First-principles data

r²SCAN+rVV10 predicts that La3SnSb (Cmmm) has a density of 6.58 g/cm³, an energy above competing phases of 21 meV/atom, a cohesive energy of 4.85 eV/atom and a states at Fermi level of 0.36 per eV per atom.
r2SCAN meta-GGA predicts that PbZrSe3 (Pnma) has a net moment of 0.00 μB per atom.
r2SCAN meta-GGA gives Li5Ga4 (P-3m1) a lowest plasma frequency of any direction of 4.62 eV, a highest plasma frequency of any direction of 5.04 eV, a root-mean-square Fermi velocity of 9.79 10⁵ m/s, a resistivity times mean free path of 21.7 10⁻¹⁶ Ω m², a resistivity times mean free path, along the best axis of 20.0 10⁻¹⁶ Ω m² and a resistivity times mean free path, along the worst axis of 22.7 10⁻¹⁶ Ω m².
r²SCAN+rVV10 gives Cs3Ag3Bi2 (P-3m1) a density of 5.89 g/cm³, an energy above competing phases of 183 meV/atom and a cohesive energy of 2.28 eV/atom.
r²SCAN predicts that beryllium-doped BP (10^19 cm⁻³) codoped with nitrogen (10^18.5 cm⁻³) and grown at T = 975 °C with anion share 0.5 (remark: in holes, at the solubility limit) has a log10 of the doping limit per cm³ of 14.81.
PBEsol, for the best-conducting or the mean polarisation gives Ca2Pb5Si (P4/mmm) (wavelength: 532, thickness: 10) an energy of the lowest plasmon for the best-conducting or the mean polarisation of 12.55 eV.
r²SCAN+rVV10 gives Ca4Bi2Te3Br2 (P-3m1) an energy of formation of -1.65 eV per atom.
HSE06 hybrid DFT predicts that NaIn4Br5 (Pmma) has a calculated least direct gap of 1.68 eV.
r2SCAN meta-GGA predicts that lithium oxalate (P21/c) has a density of 2.20 g/cm³, an energy above competing phases of 59 meV/atom and a cohesive energy of 5.43 eV/atom.
r2SCAN meta-GGA predicts that VWC2 (P63/mmc) has a largest atomic moment of 0.80 μB, a magnetisation of 0.30 T, a size of the spin polarisation at Fermi level of 89 % and a lead of parallel spins over the best other order of 13 meV per magnetic atom.
r2SCAN meta-GGA predicts that MgPt(CN)2 (P63/mmc) has a density of 6.20 g/cm³, an energy above competing phases of 251 meV/atom, a cohesive energy of 5.62 eV/atom and a states at Fermi level of 0.09 per eV per atom.
r2SCAN meta-GGA predicts that orthorhombic Ca2Si (Pnma) has a lattice thermal conductivity in its best direction at 300 K by the Boltzmann equation in r2SCAN of 2.53 W/(m K), a free path beyond which half of the heat is carried at 300 K by the Boltzmann equation in r2SCAN of 12.4 nm, a mean lattice thermal conductivity with one isotope of each element at 300 K by the Boltzmann equation in r2SCAN of 2.44 W/(m K) and a share of the heat-carrying phonons' scattering that is by four-phonon collisions at 300 K by the Boltzmann equation in r2SCAN of 7 %.
As measured, AgO (C2/c) has a volume of 13.33 Å³/atom (diffraction). r2SCAN meta-GGA gives silver(I,III) oxide (P2/m) a volume of 13.8 Å³ per atom.
r2SCAN meta-GGA predicts that cesium tin fluoride (R3m) has a density of 4.49 g/cm³, an energy above competing phases of 57 meV/atom and a cohesive energy of 3.97 eV/atom.
r2SCAN meta-GGA predicts that W2VN3 (P-6m2) has a lowest optical phonon at the zone centre (negative if imaginary) of 105.2 cm⁻¹, a resistivity from phonons at 300 K (along c) of 23.06 μΩ cm, an electron-phonon coupling constant λ of 0.845 and an electrons' mean free path at 300 K of 3.298 nm.
r²SCAN, of the electrons alone, at long wavelengths gives hexalithium uranate (R-3m) a refractive index of 1.743 and a birefringence of 0.065.